First-principles data

rhombohedral KIrTe2 (R-3m, No. 166), temperature: 300 by self-consistent phonons (a learned potential corrected by r2SCAN+rVV10, on DFT's structure as the potential relaxed it when warm) → F_vib(300 K, SCPH, r2SCAN-corrected MLIP) -41.2 meV atom⁻¹, S_vib (300 K, SCPH, r2SCAN-corrected MLIP) 155.6 J/(mol K), lowest temperature of dynamical stability from SCPH with an r2SCAN-corrected MLIP 0.0 K
T2 phase W5SiB2 by PBEsol, harmonic, at constant volume → constant-volume heat capacity at 298 K (PBEsol, harmonic approximation) 167.2 J/(mol K)
tetragonal Tm2AgGe2 (P4/mbm, No. 127) by a learned potential, quasi-harmonic to first order, at constant pressure, on a structure that the potential relaxed and DFT didn't → molar heat capacity C_p at 300 K using a machine-learning force field 123.5 J/(mol K)
α-lithium gallate (LiGaO2) (R-3m, No. 166) by PBEsol, quasi-harmonic to first order, at constant pressure → constant-pressure heat capacity at 300 K calculated with PBEsol 79.6 J/(mol K)
monoclinic Cs2BIBr6 (C2/c, No. 15) by a learned potential, harmonic, on a structure that the potential relaxed and DFT didn't → edge ratio ν_high/ν_low of the lowest-lying vibrational band gap predicted by an ML potential (1 for a gapless spectrum) 1.19, MLIP zero-point energy E_ZPE 25.7 meV atom⁻¹, harmonic lattice entropy at 298 K from ML force field phonons 489 J/(mol K)
orthorhombic BaCl2 (Pnma) by PBEsol → wavenumber of the lowest-lying optical phonon at the Brillouin zone centre (negative if imaginary) 33.00 cm^-1, orientation-averaged linear thermal expansion coefficient α_L(300 K) 26.71 ppm/K, Grüneisen coefficient at a temperature of 300 K 1.882, C_p at 300 K 75.69 J/(mol K), 298.15 K entropy 124.80 J/(mol K) [lab value: heat capacity 75.1 J/(mol K) (298.15 K), standard entropy 125.98 J/(mol K) (298.15 K)]
BN (F-43m) by PET-OMAD-S (machine-learned potential) → orientation-averaged linear thermal expansion coefficient α_L(300 K) 1.779 ppm/K, Grüneisen coefficient at a temperature of 300 K 0.805, C_p at 300 K 17.068 J/(mol K), 298.15 K entropy 7.202 J/(mol K) [lab value: linear thermal expansion coefficient 1.15 10⁻⁶/K (cubic, 298 K), heat capacity 16 J/(mol K) (at 300 K); BN (hexagonal, P63/mmc): standard entropy 14.8 J/(mol K) (298 K)]
orthorhombic cadmium sulfide (CdS) (Cmc2_1, No. 36) by PBEsol → orientation-averaged linear thermal expansion coefficient α_L(300 K) 2.980 ppm/K, Grüneisen coefficient at a temperature of 300 K 0.356, C_p at 300 K 46.32 J/(mol K), 298.15 K entropy 73.04 J/(mol K) [lab value: CdS (P63mc): Grüneisen parameter 0.61 (298 K), heat capacity 48.68 J/(mol K) (298.15 K); CdS (wurtzite, P63mc): linear thermal expansion coefficient 4 10⁻⁶/K, standard entropy 71 J/(mol K) (298 K)]